{"compound": "ordered Sc0.5Al0.5N", "space_group": "P4/mmm", "system": "+3.6% uniaxial strain along [110]", "method": "GGA-PBEsol", "harmonic average of the effective mass of holes over crystal directions [m_e]": 0.288, "GH [GPa]": 166.9, "Hill-averaged Young's modulus [GPa]": 394.4, "strain energy [meV atom⁻¹]": 12.42, "uniaxial stress (+ tensile, − compressive) [GPa]": 10.65}
{"compound": "RhGaGe", "space_group": "F-43m", "method": "PBEsol with the coupling to phonons", "Sommerfeld coefficient [mJ/(mol K²)]": 15.34}
{"compound": "TlSe-type TlInS2", "method": "HSE06 hybrid DFT", "theoretical minimum direct band gap [eV]": 1.510, "observed": "TlInS2 (layered, C2/c): smallest direct gap 2.58 eV (10 K, absorption and reflection spectroscopy)"}
{"compound": "CsGeICl2", "space_group": "Cm", "method": "r2SCAN meta-GGA", "mean atomic volume [A^3/atom]": 38.1}
{"compound": "PbBiO2F", "space_group": "P21/m", "method": "r2SCAN meta-GGA", "magnetic moment [μ_B/atom]": 0.00}
{"compound": "FeO(OH)", "space_group": "I4/m", "method": "r2SCAN+U", "density [g cm⁻³]": 3.52, "energy above the lowest-energy combination of other phases [meV atom⁻¹]": 56, "observed": "density 3.555 g/cm³ (akaganeite (β), calculated from X-ray cell)"}
{"compound": "CsTaS3", "space_group": "Pna21", "method": "r2SCAN+rVV10", "density [g cm⁻³]": 4.91, "cohesive energy [eV atom⁻¹]": 5.04}
{"compound": "CaHF", "space_group": "F-43m", "method": "r2SCAN+rVV10", "magnetic moment [μ_B/atom]": 0.00}
{"compound": "ScTaS4", "space_group": "P2", "method": "r2SCAN+rVV10", "static εr": 24.6}
{"compound": "KCdAs3O6", "space_group": "P3", "method": "r2SCAN meta-GGA", "mean atomic volume [A^3/atom]": 17.2}
{"compound": "NaCl", "space_group": "P63/mmc", "method": "r2SCAN meta-GGA", "magnetic moment [μ_B/atom]": 0.00}
{"compound": "MnSbS2Br", "space_group": "C2/m", "method": "GGA-PBE", "density [g cm⁻³]": 4.53, "energy above the lowest-energy combination of other phases [meV atom⁻¹]": 23, "cohesive energy [eV atom⁻¹]": 3.32}
{"compound": "LuAgF4", "space_group": "I4/mcm", "method": "r2SCAN meta-GGA", "density [g cm⁻³]": 7.14, "cohesive energy [eV atom⁻¹]": 5.08}
{"compound": "InCl3", "space_group": "C2/m", "method": "an independent-particle absorption spectrum (r2SCAN+rVV10, shifted to G0W0's gap)", "theoretical absorption onset relative to the band gap [eV]": 0.12}
{"compound": "In2AlSb3", "space_group": "P3m1", "method": "PBE0", "theoretical minimum direct band gap [eV]": 1.408}
{"compound": "Ta2NbN3", "space_group": "P-6m2", "method": "GGA-PBEsol", "mean atomic volume [A^3/atom]": 10.7}
{"compound": "Ta2O5", "space_group": "Pmmn", "method": "r2SCAN meta-GGA", "theoretical min. direct gap [eV]": 3.50, "observed": "Ta2O5 (Amm2): band gap 4.0 eV (powder, diffuse reflectance)"}
{"compound": "cubic Laves phase TiBe2", "method": "r2SCAN meta-GGA", "highest magnetic moment on any atom [μB]": 0.88, "saturation magnetization [T]": 0.44, "absolute spin polarisation at the Fermi level [%]": 43, "lowest energy among non-FM spin configurations, referenced to FM [meV per magnetic atom]": 74}
{"compound": "K2PdCl4", "space_group": "P4/mmm", "method": "r2SCAN+rVV10 with independent particles and HSE06's gap", "ε∞ (IPA)": 3.00, "Abbe no.": 25.6, "difference in optical absorption threshold between polarizations [eV]": 1.64, "maximum theoretical power conversion efficiency (PCE) of a solar absorber layer 500 nm thick [%]": 0.2, "optical absorption coefficient α at 589 nm [per μm]": 0.00}
{"compound": "LiGa2SbO6", "space_group": "R3", "method": "GGA-PBE", "minimum directional electron effective mass [m_e]": 0.30, "electron effective mass in the heaviest direction [m_e]": 0.31, "electron DOS mass [m_e]": 0.30, "vertical energy gap from the conduction band edge to the next band up [eV]": 3.93, "minimum interband spacing to the next-higher band over near-edge electron states [eV]": 3.82, "mh* along the lightest direction [m_e]": 2.61}
{"compound": "NbW5", "space_group": "Cmmm", "system": "at 3 GPa", "method": "GGA-PBEsol", "unit cell dimension a [Å]": 3.158, "lattice constant b [Å]": 4.469, "lattice constant c [Å]": 13.43, "density [g cm⁻³]": 17.73, "mean NN distance [Å]": 2.718}
{"compound": "LaPdBiSb", "space_group": "P4/nmm", "method": "r2SCAN meta-GGA", "ΔHf [eV atom⁻¹]": -0.94}
{"compound": "ordered TaPdGa0.5Al0.5", "space_group": "P-4m2", "method": "HSE06 hybrid DFT", "theoretical min. direct gap [eV]": 0.67, "density [g cm⁻³]": 10.40, "energy above the lowest-energy combination of other phases [meV atom⁻¹]": 313}
{"compound": "KGeCl5", "space_group": "P4/m", "method": "r2SCAN+rVV10", "density [g cm⁻³]": 2.43, "energy above the lowest-energy combination of other phases [meV atom⁻¹]": 200, "cohesive energy [eV atom⁻¹]": 2.94}